First-principles data

Ru2SiO7 (No. 17) / r2SCAN+rVV10 / formation energy -1.6 eV per atom
Tl(0001) in contact with HfO2(−111) (baddeleyite type) / r2SCAN+rVV10 (remark: this method failed a lab check: a work of adhesion's change between two substrates) / work of separation 0.52 J/m² / work of adhesion (at most twice the metal's surface energy) 0.52 J/m² / contact angle 84 degrees
Sn3GeO8 (Immm), interstitial O / r2SCAN with HSE06 band edges / emission width at 300 K (electron capture at charge +1) 0.70 eV
xenotime ErPO4, V_Er, growth conditions giving the lowest defect formation energy / r2SCAN with HSE06 band edges / formation energy with Fermi level at valence band top (charge +1) 6.35 eV / formation energy with Fermi level at valence band top (charge -2) 9.05 eV / formation energy with Fermi level at valence band top (charge -3) 11.66 eV
film of Ibam Ba2ZnSb2(110) on Fd-3m Si(111) / r2SCAN+rVV10 / shortest distance across 2.74 Å
AuHf3N (No. 221) / r2SCAN / net magnetic moment 0.0 μB per atom
Cs3Na2Br5 (Immm) / r2SCAN+rVV10 / energy above hull 23 meV/atom / cohesive energy 3.13 eV/atom / density 3.96 g/cm³
WTl6O12 (No. 148) / r2SCAN shifted to the HSE06 gap / refractive index at long wavelengths 2.49 / electronic permittivity 6.18 / refractive index at 589 nm 2.81 / birefringence at long wavelengths 0.094 / birefringence at 589 nm 0.067 / onset of direct absorption at 1 per μm 1.80 eV
ZnO, F_O / r2SCAN with HSE06 band edges (remark: further charges may be stable) / transition level below conduction band (+1/0) 0.03 eV
stannite ZnCu2GeSe4, positive charge carriers (holes) / r2SCAN + SOC (remark: The undoped crystal's own electrons and holes change the coefficient by 10 μV/K or more up to 10¹⁹ per cm³ at 300 K, up to 10²⁰ at 600 K and up to 10²⁰ at 900 K, and the second set's often at heavier doping and lower temperature too. Those values, of which some even have their sign reversed, hang on the gap, and on giving electrons and holes the same relaxation time. r2SCAN usually makes a gap too narrow. HSE06 gives these bands a gap of 0.73 eV) / highest power factor over relaxation time (300 K) 12 ×10¹⁰ W/(m K² s) / highest power factor over relaxation time (600 K) 41 ×10¹⁰ W/(m K² s) / highest power factor over relaxation time (900 K) 72 ×10¹⁰ W/(m K² s)
junction between Mg0.5625Cd0.4375S and MgSe, strained to MgS0.75Te0.25 (001) / HSE06 + SOC / electron barrier from the first layer into the second 0.579 eV / hole barrier from the first layer into the second -0.220 eV / calculated first layer's gap 3.18 eV / calculated second layer's gap 3.53 eV
ScLiFr2F6 (No. 225) / r2SCAN shifted to the HSE06 gap / refractive index at long wavelengths 1.57 / electronic permittivity 2.46 / refractive index at 589 nm 1.58 / Abbe number 85 / onset of direct absorption at 1 per μm 8.81 eV / calculated onset above band gap 0.00 eV
WCoB (Pnma), double counting: fixed, bands: r2scan, kelvin: 600 / r2SCAN+DMFT at 600 K with a fixed double counting, paramagnetic / paramagnet's gap by DMFT 0.0 eV / mass enhancement by DMFT 1.18 / electronic heat capacity coefficient γ by DMFT, per formula unit 1.5 mJ/(mol K²) / paramagnet's largest lasting local moment along one axis by DMFT 0.05 μB / largest instantaneous local moment along one axis by DMFT 1.40 μB
Co2TiHf2Si3 (No. 63) / r2SCAN / electrons per atom (filled shells, Si 3p) 3.1 / band centre from the Fermi level (filled shells, Si 3p) -3.64 eV
BiSnAg (No. 107) / r2SCAN+rVV10 (remark: doubtful: the k-mesh, or the interpolation on it, may be too coarse) / lattice constant a 3.347 Å / lattice constant c 13.31 Å
Ti5Al2C3 (R-3m) / r2SCAN / rms displacement at 298 K (Ti, c) 0.053 Å / rms displacement at 298 K (Ti, perpendicular to c) 0.053 Å / rms displacement at 298 K (Al, c) 0.064 Å / rms displacement at 298 K (Al, perpendicular to c) 0.096 Å / rms displacement at 298 K (C, c) 0.065 Å / rms displacement at 298 K (C, perpendicular to c) 0.058 Å
CuTeF6 (P-1) / r2SCAN / bulk modulus 16 GPa
Co2YGe2 (No. 139) / r2SCAN / highest phonon frequency 299 cm-1 / mean phonon frequency 189 cm-1 / Debye temperature of the mean phonon frequency 362 K / widest phonon gap 0 cm-1 / zero point energy 35.1 meV/atom / isochoric specific heat at 298 K 0.328 J/(g K) [measured: Debye temperature = 400 K (single crystal, calorimetric, relaxation calorimetry)]
SnPbRb2Sb2 (No. 156) / r2SCAN+rVV10 / calculated band gap 0.4 eV
Ti6Li2O13 (No. 12), at 300 kelvin / r2SCAN / cubic forces at classical thermal displacements percent of harmonic 14 / four phonon percent of heat carrying phonons scattering 16 / tunnelling percent of conductivity 16
CaN6 (Fddd) / r2SCAN / volume 13 Å³ per atom
Sr2HfZrO6 (Fm-3m), holes / HSE06 + SOC / Seebeck coefficient at 900 K (doping 1e+18 per cm³) 845 μV/K / Seebeck coefficient at 900 K (doping 1e+19 per cm³) 647 μV/K / Seebeck coefficient at 900 K (doping 1e+20 per cm³) 448 μV/K / Seebeck coefficient at 900 K (doping 1e+21 per cm³) 252 μV/K
I41md NbP(001) on P4/mmm TiAlN2(001) [rock salt (100)] / r2SCAN+rVV10 / shortest distance across 2.52 Å / contact potential 2.73 eV
CuFeIBr3 (P1) / r2SCAN+U+rVV10 / sizes of spin moments (with spin-orbit coupling, Fe) 3.79 μB